{"formula": "tetragonal PbTiO3", "sg": "P4mm", "case": "at 5 GPa", "xc": "GW (G0W0 from PBE)", "computed smallest direct gap [eV]": 3.476}
{"formula": "MgO", "sg": "Fm-3m", "xc": "B3LYP", "computed smallest direct gap [eV]": 6.941, "experimental value": "band gap = 7.8 eV (magnesia)"}
{"formula": "Zn2SeTe", "sg": "P-4m2", "xc": "PBE0@PBE", "computed smallest direct gap [eV]": 2.606, "experimental value": "ZnSe0.5Te0.5 (alloy, F-43m): band gap = 2.12 eV"}
{"formula": "rhombohedral potassium metaniobate", "sg": "R3m", "case": "P = 2 GPa", "xc": "PBE0@PBE", "computed smallest direct gap [eV]": 5.407}
{"formula": "zinc-blende boron monophosphide", "sg": "F-43m", "case": "biaxially strained by -4.5% in the (111) plane", "xc": "GW (G0W0 from PBEsol)", "computed smallest direct gap [eV]": 3.381, "experimental value": "BP (F-43m): smallest direct gap = 4.25 eV (film, photo- and electroreflectance)"}
{"formula": "C", "sg": "Fd-3m", "case": "+1.6% biaxial strain in the (001) plane, other dimensions held", "xc": "GW (G0W0 from PBE)", "computed smallest direct gap [eV]": 6.986, "experimental value": "unstrained C (diamond, Fd-3m): smallest direct gap = 7.3 eV"}
{"formula": "tetragonal ordered Sc0.5In0.5N", "sg": "I-42d", "xc": "r2SCAN", "computed smallest direct gap [eV]": 2.752}
{"formula": "zinc-blende ZnS", "sg": "F-43m", "case": "-1% biaxial strain in the (001) plane", "xc": "AM05", "computed smallest direct gap [eV]": 2.212, "experimental value": "unstrained ZnS (zincblende, F-43m): band gap = 3.85 eV (19 K, measured value quoted from literature)"}
{"formula": "GeTiO3", "sg": "Pm-3m", "xc": "AM05", "computed smallest direct gap [eV]": 2.121}
{"formula": "tetragonal Al2GaBN4", "sg": "I-42m", "case": "biaxially strained by +0.8% in the (100) plane", "xc": "HSE06@PBE", "computed smallest direct gap [eV]": 4.320}
{"formula": "tetragonal Al3SbAs2", "sg": "I-4m2", "xc": "GW (G0W0 from PBE)", "computed smallest direct gap [eV]": 1.957}
{"formula": "trigonal ordered ZnS0.5Te0.5", "sg": "P3m1", "xc": "r2SCAN", "computed smallest direct gap [eV]": 0.883}
{"formula": "zinc-blende gallium monoarsenide", "sg": "F-43m", "xc": "HSEsol", "computed smallest direct gap [eV]": 1.323, "experimental value": "band gap = 1.43 eV (zincblende)"}
{"formula": "K2Te", "sg": "Fm-3m", "xc": "GW (G0W0 from PBE)", "computed smallest direct gap [eV]": 3.792}
{"formula": "GaBP2", "sg": "P3m1", "case": "+2.4% biaxial strain in the (0001) plane", "xc": "HSE06@PBE", "computed smallest direct gap [eV]": 1.572}
{"formula": "α-LiAlO2", "sg": "R-3m", "xc": "r2SCAN+D4", "computed smallest direct gap [eV]": 7.557}